Computed values

crystal  space group  system  functional  remark  V/N [Å³ per atom]  expt.
CoFe  Pmma, orthorhombic  -  PET-OMat-S (machine-learned potential)  not the ground state  10  CoFe (Pm-3m): volume = 11.66 Å³/atom (diffraction)
C12H24N2S2  P-1, triclinic  at 1.5 GPa  rVV10  -  8  -
Th2Ni3ZnSi4  P-4m2  -  r2SCAN  -  16  -
beryllium silicon nitride  P-42c, tetragonal  -  r2SCAN+rVV10  -  8  BeSiN2 (Pna21): volume = 8.36 Å³/atom (diffraction)
KTl3(SeO3)2  C2/m, monoclinic  -  HSE06  -  21  -
RhC6N6H3  P-31m  -  PBEsol  -  14  -
CuAl2PN4  Pc, monoclinic  -  r2SCAN  -  10  -
Ba3Cu2As4  C2/m  -  r2SCAN+rVV10  -  26  -